[PBEsol] WZrO₄ [Pc, monoclinic]: formation energy = -2.6 eV atom⁻¹
[SCAN] Zn₅PbS₄Te₂ [R3, rhombohedral] (remark: doubtful: it includes the strain energy of another functional's geometry): formation energy = -0.7 eV atom⁻¹
[r2SCAN+U+rVV10] Ti₂TlBr₆ [C2/m, monoclinic]: formation energy = -1.3 eV atom⁻¹
[PBEsol] ZnMnSrAs [P4/nmm, tetragonal]: formation energy = -0.4 eV atom⁻¹
[r2SCAN+U] Cu₂₀NbO₄₀As₇ [P1, triclinic]: formation energy = -1.1 eV atom⁻¹
[MACE-MPA-0 (machine-learned potential)] magnesium silicide (Mg₂Si) [P4/nmm, tetragonal]: formation energy = 0.0 eV atom⁻¹; vs expt.: Mg2Si (Fm-3m): formation enthalpy = -67 kJ/mol
[SevenNet-0 (machine-learned potential)] AgCuCo₄ [P4/mmm, tetragonal], periodic 1/1 multilayer (remark: doubtful: it relaxed to a cell whose proportions differ from the given one's by over 8%): formation energy = 0.1 eV atom⁻¹
[r2SCAN] Al₂Pt₉Ni [P4/mmm, tetragonal]: formation energy = -0.5 eV atom⁻¹
[r2SCAN] Pt₁₂MnCr₃ [P4/mmm, tetragonal]: formation energy = -0.4 eV atom⁻¹
[r2SCAN] CdIrSr₂ [Cm, monoclinic]: formation energy = -0.2 eV atom⁻¹
[r2SCAN] ordered Zr₀.₇₅Ti₀.₂₅Ru [Pmmm, orthorhombic]: formation energy = -0.7 eV atom⁻¹
[r2SCAN] Ga₂PdBa₈ [C2/m, monoclinic]: formation energy = -0.3 eV atom⁻¹
[r2SCAN] SnCuCaS₂ [P4/nmm, tetragonal]: formation energy = -0.9 eV atom⁻¹
[r2SCAN] ordered Zr₀.₅Ti₀.₅ [Pmc2₁, orthorhombic]: formation energy = 0.1 eV atom⁻¹
[r2SCAN] Al₂SrTe₂SeS [R3m, rhombohedral]: formation energy = -1.2 eV atom⁻¹
[r2SCAN] Bi₄Ag₃O₁₂ [R-3, rhombohedral]: formation energy = -0.6 eV atom⁻¹
[HSE06] SnGe₄Se₂Te₃ [Cm, monoclinic] (remark: doubtful: it includes the strain energy of another functional's geometry): formation energy = -0.1 eV atom⁻¹
[r2SCAN+rVV10] CuY₈Te₄Se₃ [R-3m, rhombohedral]: formation energy = -1.6 eV atom⁻¹
[r2SCAN+rVV10] PbCd₃Te₄ [Pmm2, orthorhombic]: formation energy = -0.4 eV atom⁻¹
[r2SCAN+rVV10] Nb₂Ba₃O₇ [I4/mmm, tetragonal]: formation energy = -3.1 eV atom⁻¹
[r2SCAN] Sn₇Zr₁₀ [P-31m, trigonal]: formation energy = -0.6 eV atom⁻¹
[PET-OMat-S (machine-learned potential)] Ag₃Pt [Pm-3m, cubic]: formation energy = 0.0 eV atom⁻¹
[r2SCAN+U] MnCuLa₂Sr₂O₈ [C2/m, monoclinic]: formation energy = -2.8 eV atom⁻¹
[r2SCAN] Al₃Ga₃Tl₂Te₁₀ [R32, rhombohedral]: formation energy = -0.5 eV atom⁻¹